Calculated properties

[Eliashberg theory (on r²SCAN's linear response, with PBEsol's spin-orbit correction)] Bi2 Pd1 (I4/mcm, tetragonal), spin-orbit: if heavy: Tc from the isotropic Eliashberg equations using r2SCAN with any SOC correction applied = 4.6 K, Tc (anisotropic Eliashberg, r2SCAN, any SOC correction included) = 4.7 K, λep = 1.03, logarithmically averaged phonon energy ħω_log = 6.3 meV, Sommerfeld coefficient γ (r2SCAN, SOC-corrected where applicable) = 6.80 mJ/(mol K²), intrinsic London penetration depth from r²SCAN, with any correction for spin-orbit coupling = 70 nm; vs expt.: Bi2 Pd1 (alpha, monoclinic centrosymmetric, C2/m): electron–phonon coupling constant 0.54 (single crystal, by McMillan's formula, heat capacity with McMillan analysis); Bi2 Pd1 (β, I4/mmm): Sommerfeld coefficient 7.56 mJ/(mol K²) (single crystal, specific heat)